Calculated properties

Crystal & Space group & System & Theory & Remark & Result & lab value \\
\hline
CdHfCl6 & P-31c, trigonal & - & r2SCAN+rVV10 & - & magnetic moment 0.00 μB per atom & - \\
YAG (Y$_3$Al$_5$O$_{12}$) & - & tantalum-for-yttrium substitution & DD-RSH-CAM & - & transition level above valence band (+2/+1) 4.41 eV; transition level below conduction band (+2/+1) 3.74 eV; transition level above valence band (+1/0) 5.96 eV; transition level below conduction band (+1/0) 2.19 eV; transition level above valence band (0/-1) 7.49 eV; transition level below conduction band (0/-1) 0.65 eV & - \\
BaAgAuSn2 & I-4m2 & - & r2SCAN meta-GGA & - & permittivity at 633 nm (ε1) 5.4; permittivity at 633 nm (ε2) 14 & - \\
TaI$_2$Cl$_3$ & No. 2 & tungsten-for-tantalum substitution, Δμ from equilibrium with the host's decomposition products & r2SCAN+rVV10 with HSE06 band edges & - & formation energy with Fermi level at valence band top (charge +1) 0.74 eV; formation energy with Fermi level at valence band top (charge 0) 1.50 eV; formation energy with Fermi level at valence band top (charge -1) 3.54 eV & - \\
C$_9$H$_{14}$O$_5$ & No. 4 & - & r2SCAN+rVV10 & - & electron effective mass 14.00 electron masses & - \\
C$_2$Cl$_4$N$_3$P & No. 63 & - & rVV10 & - & formation energy -0.25 eV per atom & - \\
MgSn$_4$Te$_5$ & No. 166 & - & r2SCAN+rVV10 & - & bulk over shear modulus 1.72; longitudinal sound speed 3.71 km/s; transverse sound speed 2.12 km/s; mean sound speed 2.36 km/s; Debye temperature 224 K; minimum lattice thermal conductivity 0.45 W/(m K) & - \\
Ba$_2$Y$_2$O$_5$ & No. 123 & - & r2SCAN meta-GGA & - & mean Bader charge (Ba) 1.54 e; mean Bader charge (Y) 2.13 e; mean Bader charge (O) -1.47 e & - \\
ZnFe$_2$(AsO$_4$)$_2$(OH)$_2$ & No. 14 & - & r2SCAN+U & - & calculated least direct gap 2.96 eV & - \\
Hf$_5$Ga$_3$/zinc sulfide (001) & - & - & r2SCAN meta-GGA & - & interface energy 0.10 J/m² & - \\
anorpiment (As2S3) & P-1 & - & r2SCAN meta-GGA & - & electronic permittivity 6.10 & As2S3 (phase not stated): electronic permittivity 7.5 \\
Mn$_2$Rh$_3$Pt$_3$ & No. 47 & - & r2SCAN meta-GGA & - & mean Bader charge (Mn) 1.04 e; mean Bader charge (Rh) -0.15 e; mean Bader charge (Pt) -0.55 e & - \\
Zr$_2$CAs & No. 160 & using the Ti$_2$CAs cell parameters & r2SCAN meta-GGA & - & resistivity from phonons at 300 K (in the basal plane) 30.30 μΩ cm; resistivity from phonons at 300 K (along c) 24.24 μΩ cm; electron-phonon coupling constant λ 0.679; electrons' mean free path at 300 K 3.877 nm & - \\
Sr$_2$P$_4$O$_{12}$·6H$_2$O & No. 2 & - & r2SCAN meta-GGA & - & elastic constant (C24) 3.6 GPa; elastic constant (C25) 0.1 GPa; elastic constant (C26) 7.6 GPa; elastic constant (C34) 2.6 GPa; elastic constant (C35) -0.9 GPa; elastic constant (C36) -2.0 GPa & - \\
TiNi$_2$Pt & No. 123 & - & SevenNet-0 (machine-learned potential) & - & volume 13.1 Å³ per atom & - \\
Sc3HfAu4 & R-3m & - & r2SCAN meta-GGA & - & field gradient Vzz (Hf) -0.08 ×10²¹ V/m²; field gradient's asymmetry (Hf) 0.00; quadrupole coupling size (Hf) 6.57 MHz; highest NQR line (Hf) 1.41 MHz & - \\
bilayer with tin monosulfide on top of zirconium nitride bromide & - & - & r2SCAN+rVV10 with HSE06 band edges & this method failed a lab check: barrier for holes & hole barrier from the lower sheet into the upper -1.939 eV & - \\
PdPtGeSi & No. 26 & - & MACE-MPA-0 (machine-learned potential) & - & shear modulus (Hill average) 51.49 GPa; Young's modulus (Hill average) 138.2 GPa; Poisson's ratio (Hill average) 0.342; longitudinal speed of sound in a polycrystal 4.500 km/s; transverse speed of sound in a polycrystal 2.206 km/s; elastic Debye temperature 294.1 K & - \\
Fe$_7$Si$_4$O$_{16}$ & No. 14 & - & r2SCAN+U shifted to the HSE06 gap & - & refractive index at 589 nm (at 28° from c) 1.92; refractive index at 589 nm (along b) 1.97; refractive index at 589 nm (at 27° from a) 1.97 & - \\
EuY2O4I & P4/mmm & on the lattice of EuSb2O4I & r2SCAN meta-GGA & - & lowest optical phonon at the zone centre (negative if imaginary) 14.67 cm⁻¹ & - \\
Mg$_2$GaSbN$_4$ & No. 31 & - & r2SCAN meta-GGA & - & vibrational free energy (50 K) 76 meV/atom; vibrational free energy (100 K) 75 meV/atom; vibrational free energy (200 K) 69 meV/atom; vibrational free energy (298 K) 56 meV/atom; vibrational free energy (600 K) -18 meV/atom; vibrational free energy (1000 K) -170 meV/atom & - \\
orthorhombic LiCuVO$_4$ & - & - & HSE06 hybrid DFT & - & calculated band gap 3.32 eV & optical gap 2.15 eV (single crystal, along b, ellipsometry on cooling) \\
SrAg2Te2 & P-3m1 & - & HSE06 hybrid DFT & - & calculated smallest direct gap 1.717 eV; hole mass (harmonic mean over directions) 0.259 m_e & - \\
RbPdPS$_4$ & No. 140 & - & r2SCAN+rVV10 & - & field gradient Vzz (S) 15.3 ×10²¹ V/m²; field gradient's asymmetry (S) 0.92; quadrupole coupling size (S) 25.7 MHz; highest NQR line (S) 14.6 MHz & - \\
ScVO$_3$ & No. 148 & (11-20)-oriented surface, film 7.7 angstroms in thickness & HISS & - & largest spin moment on one atom 1.725 μB & - \\
Ru$_3$RhSn$_8$ & No. 89 & - & HSE06 hybrid DFT & - & lowest optical phonon at the zone centre (negative if imaginary) 55.97 cm⁻¹ & - \\
K$_2$BaCeS$_4$ & No. 74 & - & r2SCAN+rVV10 & - & energy above hull 33 meV/atom; cohesive energy 4.55 eV/atom; density 3.43 g/cm³ & - \\
Ti2Pt3Ni3 & Pmmm & -1% uniaxial strain along [010] & DFT (PBEsol) & - & volume 13.1 Å³ per atom & - \\
Sr$_2$InGa$_2$ & No. 127 & - & r2SCAN meta-GGA & - & resistivity times mean free path along worst axis 39.0 ×10⁻¹⁶ Ω m² & - \\
CuAu$_2$F$_8$ & No. 14 & (001)-oriented surface, outermost layer a half layer of Au$_2$F$_6$, subsurface F, from the bulk band edges & HSE06 hybrid DFT & - & surface electron affinity 6.10 eV & - \\
ζ-Fe2N-structured ditungsten carbide (111)–osmium(0001) interface & - & - & r2SCAN+rVV10 & - & work of separation 4.29 J/m²; work of adhesion (at most twice the metal's surface energy) 4.29 J/m²; contact angle 79.8 degrees; spacing 1.82 Å & - \\
AcCm$_3$(PO$_4$)$_4$ & No. 8 & - & r2SCAN meta-GGA & - & calculated band gap 4.42 eV & - \\